r²SCAN gives InMg$_{5}$ (Cmmm) a formation energy of -0.06 eV/atom. GGA-PBEsol predicts that Mg2Zn3SSe4 (R3m) has a formation energy of -0.89 eV/atom. r²SCAN gives In4HgSeS2 (P2/m) a formation energy of -0.41 eV/atom. r²SCAN gives manganese gallium nitride (Mn$_{3}$GaN) (Pm$\bar{3}$m) a formation energy of -0.41 eV/atom. N12 predicts that AuCu$_{2}$ (I4/mmm) (remark: doubtful: it includes the strain energy of another functional's geometry) has a formation energy of -0.04 eV/atom. r²SCAN predicts that CuTiZnZr (Pma2) has a formation energy of -0.18 eV/atom. r²SCAN gives Mo$_{3}$TaZr$_{2}$ (R$\bar{3}$m) a formation energy of -0.13 eV/atom. r²SCAN+U gives F$_{5}$NiPdTl (Imma) a formation energy of -1.91 eV/atom. r²SCAN predicts that Ba$_{7}$O$_{21}$Ta$_{4}$Ti$_{2}$ (R$\bar{3}$m) has a formation energy of -3.34 eV/atom. BLYP predicts that Ge$_{2}$SiSn$_{2}$ (Cm) (remark: doubtful: it includes the strain energy of another functional's geometry) has a formation energy of 0.15 eV/atom. In experiments on YZn3 (Pnma), the formation enthalpy is -158.2 kJ/mol (powder, 298 K, zinc vapour pressure by dew point). r²SCAN gives YZn$_{3}$ (Pnma) a formation energy of -0.41 eV/atom. r²SCAN+U predicts that FeMg$_{10}$O$_{11}$ (P$\bar{1}$) has a formation energy of -2.90 eV/atom.